First-principles data

PET-OMAD-S (machine-learned potential) predicts that CaTl (space group R-3m) has a mean linear thermal expansion coefficient at 300 K of 21.17 10⁻⁶/K, a mean Grüneisen parameter at 300 K of 1.522, a heat capacity at constant pressure at 300 K of 50.14 J/(mol K) and an entropy at 298.15 K of 96.68 J/(mol K).

PET-OMAD-S (machine-learned potential) gives B2 RuSc (space group #221) a mean linear thermal expansion coefficient at 300 K of 8.967 10⁻⁶/K, a mean Grüneisen parameter at 300 K of 1.550, a heat capacity at constant pressure at 300 K of 47.28 J/(mol K) and an entropy at 298.15 K of 62.30 J/(mol K).

PBE gives cubic Cu2ScY (space group #225) a mean linear thermal expansion coefficient at 300 K of 13.92 10⁻⁶/K, a mean Grüneisen parameter at 300 K of 1.541, a heat capacity at constant pressure at 300 K of 100.56 J/(mol K) and an entropy at 298.15 K of 165.96 J/(mol K).

PET-OMAD-S (machine-learned potential) predicts that cubic In4SbAs3 (space group #215) has a mean linear thermal expansion coefficient at 300 K of 6.574 10⁻⁶/K, a mean Grüneisen parameter at 300 K of 0.751, a heat capacity at constant pressure at 300 K of 192.16 J/(mol K) and an entropy at 298.15 K of 324.64 J/(mol K).

PET-OMAD-S (machine-learned potential) predicts that cubic AlB3As4 (space group #215) has a mean linear thermal expansion coefficient at 300 K of 4.184 10⁻⁶/K, a mean Grüneisen parameter at 300 K of 0.678, a heat capacity at constant pressure at 300 K of 154.08 J/(mol K) and an entropy at 298.15 K of 160.24 J/(mol K).

PET-OMAD-S (machine-learned potential) predicts that rhombohedral VTa2B6 (space group #166) has a mean linear thermal expansion coefficient at 300 K of 6.976 10⁻⁶/K, a mean Grüneisen parameter at 300 K of 1.688, a heat capacity at constant pressure at 300 K of 147.24 J/(mol K) and an entropy at 298.15 K of 127.62 J/(mol K).

PBEsol gives Ti3NbC4 (space group Pm-3m) a mean linear thermal expansion coefficient at 300 K of 5.588 10⁻⁶/K, a mean Grüneisen parameter at 300 K of 1.665, a heat capacity at constant pressure at 300 K of 141.60 J/(mol K) and an entropy at 298.15 K of 107.68 J/(mol K).

PBEsol gives orthorhombic Al3Mg5 (space group #38) a mean linear thermal expansion coefficient at 300 K of 22.59 10⁻⁶/K, a mean Grüneisen parameter at 300 K of 1.744, a heat capacity at constant pressure at 300 K of 194.64 J/(mol K) and an entropy at 298.15 K of 241.60 J/(mol K).

Measurements on Pd (Fm-3m) find a linear thermal expansion coefficient of 12 10⁻⁶/K (mean, within about 25-1000 C), a Grüneisen parameter of 2.18 (fcc), a heat capacity of 26 J/(mol K) (298.15 K, evaluated compilation) and a standard entropy of 37.89 J/(mol K) (298 K). PET-OMAD-S (machine-learned potential) predicts that Pd (space group Fm-3m) has a mean linear thermal expansion coefficient at 300 K of 13.03 10⁻⁶/K, a mean Grüneisen parameter at 300 K of 2.958, a heat capacity at constant pressure at 300 K of 24.65 J/(mol K) and an entropy at 298.15 K of 35.51 J/(mol K).

PET-OMAD-S (machine-learned potential) predicts that rhombohedral CdCaC2O6 (space group #148) has a mean linear thermal expansion coefficient at 300 K of 6.263 10⁻⁶/K, a mean Grüneisen parameter at 300 K of 0.690, a heat capacity at constant pressure at 300 K of 162.7 J/(mol K) and an entropy at 298.15 K of 189.5 J/(mol K).

In the lab, Be (P63/mmc) shows a linear thermal expansion coefficient of 11.3 10⁻⁶/K (hexagonal, 302 K), a Grüneisen parameter of 1.17, a heat capacity of 16.4 J/(mol K) (α) and a standard entropy of 9.54 J/(mol K) (Mg type, 298 K). PET-OMAD-S (machine-learned potential) gives hexagonal Be (space group #194) a mean linear thermal expansion coefficient at 300 K of 12.78 10⁻⁶/K, a mean Grüneisen parameter at 300 K of 1.376, a heat capacity at constant pressure at 300 K of 15.92 J/(mol K) and an entropy at 298.15 K of 8.971 J/(mol K).

As measured, GaAs (F-43m) has a linear thermal expansion coefficient of 5.7 10⁻⁶/K (zincblende), a Grüneisen parameter of 0.75 (high-temperature value, thermal expansion), a heat capacity of 46.2 J/(mol K) (298.15 K, evaluated compilation) and a standard entropy of 62.17 J/(mol K) (298 K). PBEsol gives GaAs a mean linear thermal expansion coefficient at 300 K of 6.126 10⁻⁶/K, a mean Grüneisen parameter at 300 K of 0.751, a heat capacity at constant pressure at 300 K of 46.70 J/(mol K) and an entropy at 298.15 K of 66.00 J/(mol K).

Measurements on ZnO (Fm-3m) find a linear thermal expansion coefficient of 15.9 10⁻⁶/K (nanostructure, 298 K, X-ray powder diffraction). Measurements on ZnO (P63mc) find a heat capacity of 40.42 J/(mol K) (298.15 K, evaluated compilation). Measurements on ZnO (wurtzite, P63mc) find a Grüneisen parameter of 0.801 (298 K, thermodynamic, from expansion, bulk modulus and heat capacity) and a standard entropy of 43.9 J/(mol K). PBE predicts that B1 ZnO has a mean linear thermal expansion coefficient at 300 K of 16.44 10⁻⁶/K, a mean Grüneisen parameter at 300 K of 2.316, a heat capacity at constant pressure at 300 K of 45.20 J/(mol K) and an entropy at 298.15 K of 50.82 J/(mol K).

When SnTe (Fm-3m) at ambient pressure is measured, the linear thermal expansion coefficient is 20.8 10⁻⁶/K (300 K), the heat capacity is 51.5 J/(mol K) (298.15 K) and the standard entropy is 98.7 J/(mol K) (298 K). PBEsol gives beta-SnTe (at 1.5 GPa) a mean linear thermal expansion coefficient at 300 K of 14.71 10⁻⁶/K, a mean Grüneisen parameter at 300 K of 1.792, a heat capacity at constant pressure at 300 K of 50.28 J/(mol K) and an entropy at 298.15 K of 97.16 J/(mol K).

In the lab, TiB2 (P6/mmm) shows a linear thermal expansion coefficient of 7.8 10⁻⁶/K, a heat capacity of 43.8 J/(mol K) and a standard entropy of 28.49 J/(mol K) (AlB2 type, 298 K). PET-OMAD-S (machine-learned potential) gives AlB2-type TiB2 a mean linear thermal expansion coefficient at 300 K of 5.469 10⁻⁶/K, a mean Grüneisen parameter at 300 K of 1.348, a heat capacity at constant pressure at 300 K of 44.40 J/(mol K) and an entropy at 298.15 K of 27.669 J/(mol K).

When RbBr (Fm-3m) is measured, the linear thermal expansion coefficient is 36.9 10⁻⁶/K (NaCl structure, 300 K, X-ray), the Grüneisen parameter is 1.43 (NaCl structure, 298 K, thermal expansion data), the heat capacity is 52.8 J/(mol K) (fcc, 298 K) and the standard entropy is 25.88 cal/(mol K) (298 K). PET-OMAD-S (machine-learned potential) gives B1 RbBr a mean linear thermal expansion coefficient at 300 K of 43.17 10⁻⁶/K, a mean Grüneisen parameter at 300 K of 1.657, a heat capacity at constant pressure at 300 K of 52.60 J/(mol K) and an entropy at 298.15 K of 108.76 J/(mol K).

Experiment gives ZrB2 (P6/mmm) a linear thermal expansion coefficient of 5.9 10⁻⁶/K (AlB2 type (C32), ceramic), a heat capacity of 48.6 J/(mol K) (298 K) and a standard entropy of 35.9 J/(mol K) (298 K). PBEsol predicts that AlB2-type ZrB2 has a mean linear thermal expansion coefficient at 300 K of 4.695 10⁻⁶/K, a mean Grüneisen parameter at 300 K of 1.340, a heat capacity at constant pressure at 300 K of 48.18 J/(mol K) and an entropy at 298.15 K of 35.19 J/(mol K).

In experiments on W (Im-3m), the linear thermal expansion coefficient is 4.45 10⁻⁶/K (298 K), the Grüneisen parameter is 1.55, the heat capacity is 24.6 J/(mol K) (at STP) and the standard entropy is 7.8 cal/(mol K) (Na type (bcc), 298 K). PBE predicts that W has a mean linear thermal expansion coefficient at 300 K of 4.595 10⁻⁶/K, a mean Grüneisen parameter at 300 K of 1.718, a heat capacity at constant pressure at 300 K of 24.32 J/(mol K) and an entropy at 298.15 K of 33.91 J/(mol K).

PET-OMAD-S (machine-learned potential) predicts that tetragonal Li4K4Te3S (space group #107) has a mean linear thermal expansion coefficient at 300 K of 28.32 10⁻⁶/K, a mean Grüneisen parameter at 300 K of 1.151, a heat capacity at constant pressure at 300 K of 288.0 J/(mol K) and an entropy at 298.15 K of 441.7 J/(mol K).

Experimentally, BaS (Fm-3m) has a linear thermal expansion coefficient of 12 10⁻⁶/K (cubic, 298 to 1273 K), a heat capacity of 50 J/(mol K) (cubic) and a standard entropy of 78.2 J/(mol K) (298.15 K, evaluated compilation). PBEsol predicts that rock-salt BaS has a mean linear thermal expansion coefficient at 300 K of 12.90 10⁻⁶/K, a mean Grüneisen parameter at 300 K of 1.442, a heat capacity at constant pressure at 300 K of 48.86 J/(mol K) and an entropy at 298.15 K of 78.66 J/(mol K).

Experiment gives ZnSe (F-43m) a linear thermal expansion coefficient of 7.6 10⁻⁶/K (zincblende), a Grüneisen parameter of 0 (zincblende, low-temperature limit, from thermal expansion), a heat capacity of 49 J/(mol K) (polycrystal, CVD) and a standard entropy of 16.8 cal/(mol K) (298 K). PBEsol gives ZnSe a mean linear thermal expansion coefficient at 300 K of 7.044 10⁻⁶/K, a mean Grüneisen parameter at 300 K of 0.791, a heat capacity at constant pressure at 300 K of 47.50 J/(mol K) and an entropy at 298.15 K of 72.46 J/(mol K).

When ZnTe (F-43m) is measured, the linear thermal expansion coefficient is 8.5 10⁻⁶/K (zincblende, 300 K), the Grüneisen parameter is 0.07 (zincblende, low-temperature limit, from thermal expansion), the heat capacity is 51 J/(mol K) (cubic, 300 K) and the standard entropy is 78.2 J/(mol K) (298 K). PBEsol predicts that ZnTe has a mean linear thermal expansion coefficient at 300 K of 8.231 10⁻⁶/K, a mean Grüneisen parameter at 300 K of 0.876, a heat capacity at constant pressure at 300 K of 48.38 J/(mol K) and an entropy at 298.15 K of 81.80 J/(mol K).

In experiments on CaO (Fm-3m), the linear thermal expansion coefficient is 13.8 10⁻⁶/K (rock salt), the Grüneisen parameter is 1.35 (300 K), the heat capacity is 42 J/(mol K) (single crystal, 298 K) and the standard entropy is 38.1 J/(mol K) (cubic, 298 K). PBE predicts that CaO has a mean linear thermal expansion coefficient at 300 K of 12.83 10⁻⁶/K, a mean Grüneisen parameter at 300 K of 1.623, a heat capacity at constant pressure at 300 K of 43.42 J/(mol K) and an entropy at 298.15 K of 41.72 J/(mol K).

Experiment gives AlCo (Pm-3m) a standard entropy of 54.4 J/(mol K) (cubic, 298 K). PBEsol gives beta-AlCo a mean linear thermal expansion coefficient at 300 K of 9.155 10⁻⁶/K, a mean Grüneisen parameter at 300 K of 1.667, a heat capacity at constant pressure at 300 K of 43.92 J/(mol K) and an entropy at 298.15 K of 42.26 J/(mol K).

LDA predicts that monoclinic AlScN2 (space group #12) has a mean linear thermal expansion coefficient at 300 K of 5.458 10⁻⁶/K, a mean Grüneisen parameter at 300 K of 1.258, a heat capacity at constant pressure at 300 K of 69.08 J/(mol K) and an entropy at 298.15 K of 51.84 J/(mol K).

PET-OMAD-S (machine-learned potential) predicts that trigonal GaSrGeH (space group #156) has a mean linear thermal expansion coefficient at 300 K of 19.20 10⁻⁶/K, a mean Grüneisen parameter at 300 K of 1.505, a heat capacity at constant pressure at 300 K of 79.88 J/(mol K) and an entropy at 298.15 K of 118.96 J/(mol K).

As measured, TaB2 (P6/mmm) has a linear thermal expansion coefficient of 8.2 10⁻⁶/K, a heat capacity of 48.12 J/(mol K) (AlB2 type) and a standard entropy of 44.4 J/(mol K) (298 K). PET-OMAD-S (machine-learned potential) predicts that AlB2-type TaB2 (space group P6/mmm) has a mean linear thermal expansion coefficient at 300 K of 8.201 10⁻⁶/K, a mean Grüneisen parameter at 300 K of 2.133, a heat capacity at constant pressure at 300 K of 51.03 J/(mol K) and an entropy at 298.15 K of 48.69 J/(mol K).

PET-OMAD-S (machine-learned potential) predicts that cubic Ni3CoSi8 (space group #221) has a mean linear thermal expansion coefficient at 300 K of 9.971 10⁻⁶/K, a mean Grüneisen parameter at 300 K of 1.804, a heat capacity at constant pressure at 300 K of 256.6 J/(mol K) and an entropy at 298.15 K of 238.9 J/(mol K).

In the lab, PbSe (clausthalite, Fm-3m) at ambient pressure shows a standard entropy of 24.48 cal/(mol K) (298 K). In the lab, PbSe (cubic, Fm-3m) at ambient pressure shows a linear thermal expansion coefficient of 19.4 10⁻⁶/K (300 K) and a heat capacity of 50.2 J/(mol K) (298 K). PBEsol gives rock-salt PbSe (space group Fm-3m) (at 6 GPa) a mean linear thermal expansion coefficient at 300 K of 9.738 10⁻⁶/K, a heat capacity at constant pressure at 300 K of 49.42 J/(mol K) and an entropy at 298.15 K of 92.50 J/(mol K).

PBEsol predicts that orthorhombic Al8Os3Ru (space group #71) has a mean linear thermal expansion coefficient at 300 K of 7.394 10⁻⁶/K, a mean Grüneisen parameter at 300 K of 1.686, a heat capacity at constant pressure at 300 K of 260.3 J/(mol K) and an entropy at 298.15 K of 272.8 J/(mol K).

When NaBr (Fm-3m) at ambient pressure is measured, the heat capacity is 51.38 J/(mol K) (298 K) and the standard entropy is 86.8 J/(mol K) (298 K). When NaBr (NaCl structure, Fm-3m) at ambient pressure is measured, the Grüneisen parameter is 1.65 (from thermal data). When NaBr (NaCl type, Fm-3m) at ambient pressure is measured, the linear thermal expansion coefficient is 43 10⁻⁶/K. PET-OMAD-S (machine-learned potential) predicts that rock-salt NaBr (space group Fm-3m) (at 2 GPa) has a mean linear thermal expansion coefficient at 300 K of 29.77 10⁻⁶/K, a mean Grüneisen parameter at 300 K of 1.645, a heat capacity at constant pressure at 300 K of 50.32 J/(mol K) and an entropy at 298.15 K of 80.68 J/(mol K).

Measurements on AgMg (Pm-3m) at ambient pressure find a heat capacity of 50.2 J/(mol K) (298 K). Measurements on AgMg (Pm-3m) at ambient pressure find a linear thermal expansion coefficient of 21 10⁻⁶/K (293 K). PBEsol predicts that CsCl-type AgMg (at 2.5 GPa) has a mean linear thermal expansion coefficient at 300 K of 17.37 10⁻⁶/K, a mean Grüneisen parameter at 300 K of 1.914, a heat capacity at constant pressure at 300 K of 48.76 J/(mol K) and an entropy at 298.15 K of 72.80 J/(mol K).